Sr$_{6}$SeTe$_{5}$ [C2/m] | DFT-PBEsol | static ε$_{r}$ 11.8
K2Mg2SbBi [P4mm] | DFT-PBEsol (remark: doubtful) | static ε$_{r}$ 14.1
Ba$_{2}$LaInS$_{5}$ [Cmc2$_{1}$] | r2SCAN and r2SCAN+rVV10 | static ε$_{r}$ 14.3
B2 MgO | DFT-r2SCAN | static ε$_{r}$ 92.6; vs experiment: MgO (Fm-3m): static permittivity = 9.65 (298 K, dielectric measurement)
CrZr6I12 [R-3] | r2SCAN and r2SCAN+rVV10 | static ε$_{r}$ 9.1
cryolite-type Na$_{3}$FeF$_{6}$ | r2SCAN+U and HSE06 | static ε$_{r}$ 8.8
Sr$_{2}$FeCrAsO$_{3}$ [P4/nmm] | r2SCAN and PBEsol+U | static ε$_{r}$ 21.0
NaInO$_{2}$ [I$\bar{4}$2d] | r2SCAN+D3(BJ) (remark: doubtful: it relaxed to a cell whose proportions differ from the given one's by over 8%) | static ε$_{r}$ 8.2
Ag$_{2}$CdSiO$_{4}$ [I$\bar{4}$] | DFT-r2SCAN | static ε$_{r}$ 30.7
NaMnAsO$_{4}$ [Pnma] | r2SCAN+U and HSE06 | static ε$_{r}$ 7.4
Cs$_{2}$CaH$_{4}$ [I4/mmm] | DFT-r2SCAN | static ε$_{r}$ 7.8
Cu$_{2}$InAlS$_{4}$ [I$\bar{4}$2m] | DFT-r2SCAN | static ε$_{r}$ 9.4
CsClF [I4/mmm] | DFT-r2SCAN | static ε$_{r}$ 9.3
Ag$_{3}$BiTe$_{3}$ [R$\bar{3}$] | r2SCAN and r2SCAN+rVV10 | static ε$_{r}$ 66.2
Ag2Cu2TiS4 [I-42m] | DFT-r2SCAN | static ε$_{r}$ 8.8
CaV2O6 [C2/m], +1% uniaxial strain along [001] | DFT-PBEsol | static ε$_{r}$ 10.9; vs experiment: unstrained CaV2O6 (C2/m): static permittivity = 10.2 (ceramic, microwave frequency)
LaLuS2F2 [C2/m] | DFT-r2SCAN | static ε$_{r}$ 31.7
olivine-type Mg$_{2}$SiSe$_{4}$ | DFT-r2SCAN | static ε$_{r}$ 10.1
Bi$_{2}$Sn$_{2}$S$_{5}$ [P$\bar{3}$m1] | r2SCAN and r2SCAN+rVV10 | static ε$_{r}$ 217.0
ZnAlAsS [R3m] | DFT-PBEsol (remark: doubtful) | static ε$_{r}$ 10.6
PbTiO$_{3}$ [P2$_{1}$/m], under biaxial strain of +1.5% in the (100) plane | DFT-PBEsol | static ε$_{r}$ 26.1; vs experiment: unstrained PbTiO3 (phase not stated): static permittivity = 200 (approximate, ceramic with PbTiO3 main phase)
BaCu$_{2}$ZrS$_{4}$ [I222] | DFT-r2SCAN | static ε$_{r}$ 13.4
Ag2CdGeS4 [I-42m] | DFT-r2SCAN | static ε$_{r}$ 9.6
Sr2Al2O5 [Ima2] | DFT-r2SCAN | static ε$_{r}$ 14.6